First-principles data

galenobismutite (PbBi2S4) by AM05 (remark: it relaxed far from the starting structure) → elastic stiffness coefficient c33 77.3 GPa, elastic stiffness coefficient c44 30.3 GPa, elastic stiffness coefficient c66 10.3 GPa
Cs2SI4 (space group I4/mmm) by DFT-PBEsol → elastic stiffness coefficient c33 14.74 GPa, elastic stiffness coefficient c44 6.00 GPa, ν (Hill average) 0.257, isotropic aggregate V_P 1.877 km s⁻¹, S-wave velocity of the polycrystalline material 1.074 km s⁻¹, Debye temperature (elastic) 97.27 K
rock-salt EuTe (space group Fm-3m) by optB86b-vdW → elastic stiffness coefficient c33 106 GPa, elastic stiffness coefficient c44 15.5 GPa, elastic stiffness coefficient c66 15.5 GPa [measured: C44 16.3 GPa (single crystal, 77.6 K, ultrasonic velocities)]
dimorphite (As4S3) (space group #62) by revPBE+D3 → elastic stiffness coefficient c33 28.8 GPa, elastic stiffness coefficient c44 15.7 GPa, elastic stiffness coefficient c66 13.4 GPa
La6InGa2 (space group #189) by DFT-PBEsol → elastic stiffness coefficient c33 61.68 GPa, elastic stiffness coefficient c44 22.80 GPa, ν (Hill average) 0.344, isotropic aggregate V_P 3.195 km s⁻¹, S-wave velocity of the polycrystalline material 1.558 km s⁻¹, Debye temperature (elastic) 168.2 K
pyrope garnet Mg3Al2Si3O12 by r²SCAN+rVV10 → elastic stiffness coefficient c33 308 GPa, elastic stiffness coefficient c44 95.6 GPa, elastic stiffness coefficient c66 95.6 GPa [measured: C44 91.6 GPa (garnet, Brillouin scattering)]
Y2Pd6In (space group P-3m1) by DFT (r2SCAN) → elastic stiffness coefficient c33 146.2 GPa, elastic stiffness coefficient c44 8.82 GPa, ν (Hill average) 0.419
NbRh3 (space group #221) by optB86b-vdW → elastic stiffness coefficient c33 424 GPa, elastic stiffness coefficient c44 191 GPa, elastic stiffness coefficient c66 191 GPa
Ag2SrGeCl6 (space group R3) by DFT-PBEsol → elastic stiffness coefficient c33 41.93 GPa, elastic stiffness coefficient c44 8.23 GPa, ν (Hill average) 0.415, isotropic aggregate V_P 3.405 km s⁻¹, S-wave velocity of the polycrystalline material 1.297 km s⁻¹, Debye temperature (elastic) 149.1 K
monoclinic PbCrO4 by vdW-DF3-opt2 → elastic stiffness coefficient c33 79.1 GPa, elastic stiffness coefficient c44 25.7 GPa, elastic stiffness coefficient c66 17.2 GPa
Ca2Fe2O5 (space group Pnma) by DFT (LDA) → elastic stiffness coefficient c33 205 GPa, elastic stiffness coefficient c44 69.0 GPa, elastic stiffness coefficient c66 65.2 GPa
Hf2TiTe6 (space group #164) by HSE06+D3(BJ) → elastic stiffness coefficient c33 70.78 GPa, elastic stiffness coefficient c44 30.93 GPa, ν (Hill average) 0.172
WMo4C5 (space group P-6m2) by DFT-PBEsol → elastic stiffness coefficient c33 907.0 GPa, elastic stiffness coefficient c44 283.1 GPa, ν (Hill average) 0.220, isotropic aggregate V_P 8.433 km s⁻¹, S-wave velocity of the polycrystalline material 5.050 km s⁻¹, Debye temperature (elastic) 767.5 K
Sr2NiAu (space group P63/mmc) by DFT (r2SCAN) → elastic stiffness coefficient c33 33.33 GPa, elastic stiffness coefficient c44 5.31 GPa, ν (Hill average) 0.336, isotropic aggregate V_P 2.755 km s⁻¹, S-wave velocity of the polycrystalline material 1.370 km s⁻¹, Debye temperature (elastic) 143.5 K
Ti3VAl2N2 (space group #156) by DFT-PBEsol → elastic stiffness coefficient c33 321.4 GPa, elastic stiffness coefficient c44 139.7 GPa, ν (Hill average) 0.198, isotropic aggregate V_P 8.627 km s⁻¹, S-wave velocity of the polycrystalline material 5.292 km s⁻¹, Debye temperature (elastic) 749.6 K
Mg4LaGe3 (space group #123) by DFT (r2SCAN) (remark: doubtful) → elastic stiffness coefficient c33 100.6 GPa